Calculated properties

Q: What does r²SCAN give for cubic Ba2LuCmO6 in Fm-3m, #225?
A: The unscreened Drude plasma frequency ħω_p is 2.44 eV, the lowest bulk plasmon energy is 1.14 eV, the above-plasmon transparency window width is 0.04 eV, the absorptance averaged over the solar spectrum in the opaque limit is 74 %, the T_lum (film thickness 10 nm) is 85 % and the avg. Im ε_inter for λ from 800 to 2500 nm is 1.8.

Task: estimate the r²SCAN result for cubic Sc-Ru-Rh-Al compound ScRuRhAl in F-43m, #216.
Answer: Sc 3d projected DOS at the Fermi level (states/eV per Sc atom) 0.42, Ru 4d projected DOS at the Fermi level (states/eV per Ru atom) 0.77, Rh 4d projected DOS at the Fermi level (states/eV per Rh atom) 0.32 and Al 3p projected DOS at the Fermi level (states/eV per Al atom) 0.39

Task: estimate the r²SCAN result for the gallium–vacancy complex (Ga_Cd–V_Cd) in cubic cadmium(II) telluride.
Answer: transition level (−/+) above Ev 0.01 eV

Task: estimate the r²SCAN result for SrNi4Ga2 in I4/mcm.
Answer: unscreened Drude plasma frequency ħω_p 3.31 eV, unscreened plasma energy (minimum over polarisation directions) 2.67 eV, lowest bulk plasmon energy 12.53 eV, plasmonic quality factor −ε1/ε2 at 633 nm 0.31, absorptance averaged over the solar spectrum in the opaque limit 41 % and T_lum (film thickness 10 nm) 33 %

Task: estimate the r²SCAN result for rhombohedral Hf-Mn-Fe compound Hf3Mn7Fe2 in R-3m, #166.
Answer: volume 15 Å³ per atom

Task: estimate the r²SCAN with HSE06 band edges result for C vacancy in CaC2O4 in Pmna (site 4h at 0 0.43 0.93, in the growth that favours it most).
Answer: formation energy at the VBM for charge state +2 2.21 eV, formation energy at the VBM for charge state +1 2.08 eV, formation energy at the VBM for charge state 0 3.23 eV, formation energy at the VBM for charge state -1 7.15 eV and formation energy at the VBM for charge state -2 12.21 eV

Q: What does GGA-PBEsol give for tetragonal Hf-Rh compound Hf2Rh in I4/mmm, #139 (on the lattice of Ti2Rh)?
A: The DOS within ~0.2 eV of EF is 0.533 states/eV per atom and the average electron speed at the Fermi level is 4.537 10⁵ m/s.

Q: What does r²SCAN+rVV10 with HSE06 band edges give for the LuMg(110)/MgO(100) interface, lattice match 2 (remark: this method failed a lab check: a barrier's change between two metals on one substrate)?
A: The Schottky barrier Φn is 1.85 eV and the Schottky barrier Φp is 4.85 eV.

Q: What does r²SCAN+rVV10 give for orthorhombic rubidium gold selenide (RbAuSe) in Cmcm, #63?
A: The electric field gradient Vzz at Rb is -5.56 ×10²¹ V/m², the asymmetry parameter of the electric field gradient at Rb is 0.70, the magnitude of CQ(Rb) is 17.9 MHz, the max. NQR freq. (Rb) is 9.68 MHz, the electric field gradient Vzz at Se is -27.0 ×10²¹ V/m² and the asymmetry parameter of the electric field gradient at Se is 0.05.

Q: What does HSE12s give for hexagonal sodium beryllium arsenide (NaBeAs) in P6_3/mmc, #194 (+2% biaxial strain in the (10-10) plane, other dimensions held)?
A: The calculated smallest direct gap is 1.985 eV.

Q: What does r²SCAN give for Ba8Ag5Au in I-4?
A: The total DOS at the Fermi energy calculated with SOC is 0.94 per eV per atom.

Q: What does GGA-PBEsol give for tetragonal vanadium tin oxide (VSnO4) in I4_1md, #109 (spins 90° spiral)?
A: The net magnetic moment μ is 0.0 μ_B/atom.

Q: What does r²SCAN give for Be4TeO7 in F-43m?
A: The RI is 1.77.

Task: estimate the GGA-PBEsol result for tetragonal Ba-La-Zn compound BaLa3Zn2 in P4mm, #99.
Answer: E_form -0.1 eV per atom

Q: What does PET-MAD-S 1.6+D3(BJ) (machine-learned potential) give for monoclinic scandium orthovanadate in P2/c, #13 (-0.8% uniaxial strain along [010])?
A: The E(ε) − E(0) is 0.282 meV per atom and the uniaxial tensile stress (negative in compression) is -1.149 GPa.

Q: What does r²SCAN give for cubic barium aluminum osmium oxide (Ba2AlOsO6) in Fm-3m, #225?
A: The net magnetic moment μ is 0.0 μ_B/atom.

Q: What does r²SCAN give for orthorhombic Hf-Mo-Al compound HfMoAl in Cmcm, #63?
A: The bulk modulus B0 is 160 GPa.

Task: estimate the r²SCAN+rVV10 result for hexagonal GdUH2I4 in P-6m2, #187 (at 600 K).
Answer: median free path of the heat carriers 18 nm, median group velocity of heat-carrying phonons 1.7 km/s and median relaxation time τ of the heat carriers 9.2 ps

Task: estimate the r²SCAN result for monoclinic lead titanium oxide (PbTi2O6) in C2/m, #12.
Answer: conduction-band Fröhlich electron–phonon coupling constant 1.45, stabilisation energy of the electron polaron 112 meV, effective mass of the electron polaron 0.93 m_e and averaged LO-phonon energy ELO 76 meV

Task: estimate the r²SCAN result for monoclinic palladium tin silicide (Pd4SnSi3) in Pm, #6.
Answer: unscreened Drude plasma frequency ħω_p 5.24 eV, unscreened plasma energy (minimum over polarisation directions) 4.63 eV, lowest bulk plasmon energy 17.66 eV, absorptance averaged over the solar spectrum in the opaque limit 43 %, T_lum (film thickness 10 nm) 22 % and width of the photon-energy range with hyperbolic dispersion 0.00 eV

Q: What does r²SCAN+U give for WMo2O6 in P42/mnm (at 300 K)?
A: The frequency below which phonons contribute 50% of κL is 71 cm⁻¹ and the frequency below which phonons contribute 90% of κL is 190 cm⁻¹.

Task: estimate the r²SCAN result for Y2Ag3ScS6 in C2/m.
Answer: mean Bader effective charge QB of Ag 0.46 e, mean Bader effective charge QB of Y 2.03 e, mean Bader effective charge QB of Sc 1.89 e and mean Bader effective charge QB of S -1.22 e

Task: estimate the r²SCAN result for orthorhombic Ba2PaO3N in Immm, #71.
Answer: average Bader volume per Ba atom 25.9 Å^3, average Bader volume per Pa atom 15.5 Å^3, average Bader volume per O atom 16.8 Å^3 and average Bader volume per N atom 15.4 Å^3

As measured, BaSiO3 (P212121) has a static permittivity of 11.1 (polycrystal, 92.4% dense, Hakki-Coleman resonator).
Task: estimate the r²SCAN result for BaSiO3 in P212121.
Answer: εs 12